Simulation summary

C10H8CoN8O2 (space group P-1) was studied in r2SCAN+rVV10, where its V/N equals 10.0 A^3/atom.
Within r2SCAN+U, GeO5Ti2 (space group Pca21) is found to have a mass per unit volume of 4.20 g/cm^3 and an energy relative to competing phases of 42 meV/atom.
Within vdW-DF-C09, Mo5N3W (space group P3m1) (remark: doubtful: it includes the strain energy of another functional's geometry) is found to have an enthalpy of formation of -0.54 eV atom⁻¹.
Within PBEsol, zinc-blende AlP (space group F-43m) ((111) biaxial strain, ε = -1.5%) is found to have an energy difference ΔE with respect to the unstrained lattice of 5.479 meV/atom and a mean in-plane normal stress in the tension-positive convention of -2.910 GPa.
Within BEEF-vdW, AsIn6P2Sb3 (space group C2/m) is found to have an electronic DOS in a window of about ±0.4 eV centered on the Fermi energy of 0.502 states/eV per atom.
RhNbO4 (space group I41md) (at 300 K) was studied in r2SCAN, where its lattice thermal conductivity along the a axis equals 12 W/(m K), its lattice thermal conductivity κl in the b direction equals 12 W/(m K) and its lattice thermal conductivity along [001] equals 10 W/(m K).
zinc-blende NNi was studied in PET-OMat-S (machine-learned potential) (remark: without LO-TO splitting), where its ω_max(Γ) equals 515 cm^-1.
Within r2SCAN + SOC, Co2Ni4Zr (space group I4/mmm) is found to have a spin part of the magnetisation of 0.64 T.
SrCaMg(BO3)2 (space group Cm) was studied in r2SCAN+U, scaled to measurement, where its r²SCAN+U emission energy Eem of Mn²⁺ equals 1.88 eV.
Ag12BiIn3 (space group Im-3m) (under uniaxial strain of -1.2% in the [001] direction) was studied in PBEsol, where its V/N equals 18.2 A^3/atom.
Within r2SCAN, AlGa12Y4 (space group Im-3m) is found to have a calculated band gap of 0.00 eV.
Ca2Os2Ge2C (space group C2/m) (+3.6% shear strain between [010] and [001]) was studied in PET-OMAD-S (machine-learned potential), where its energy difference ΔE with respect to the unstrained lattice equals 4.018 meV/atom and its shearing stress (τ) equals 2.013 GPa.
Br2Mn (space group R-3m) was studied in HSE06, where its calculated band gap equals 4.12 eV. Experimentally, Br2Mn (P-3m1) has a band gap of 4.4 eV (film, 1 layer, 1.7 K, scanning tunnelling spectroscopy).
Within r2SCAN+rVV10, C15H15NO3 (space group P21) is found to have a V/N of 8.9 A^3/atom.
Ag13In7Ga7IO28 (space group P3) was studied in HSEsol, where its calculated fundamental gap including spin–orbit effects equals 1.47 eV, its mass per unit volume equals 7.40 g/cm^3 and its energy relative to competing phases equals 62 meV/atom.
ordered SrTe0.5S0.5 (space group P4/mmm) was studied in r2SCAN + SOC, where its energy separation of the spin-split valence bands equals 0.00 meV, its k-linear spin-splitting coefficient of the valence band equals 0.00 eV Å, its conduction band spin-splitting energy equals 0.00 meV and its spin-splitting coefficient α for conduction electrons equals 0.00 eV Å.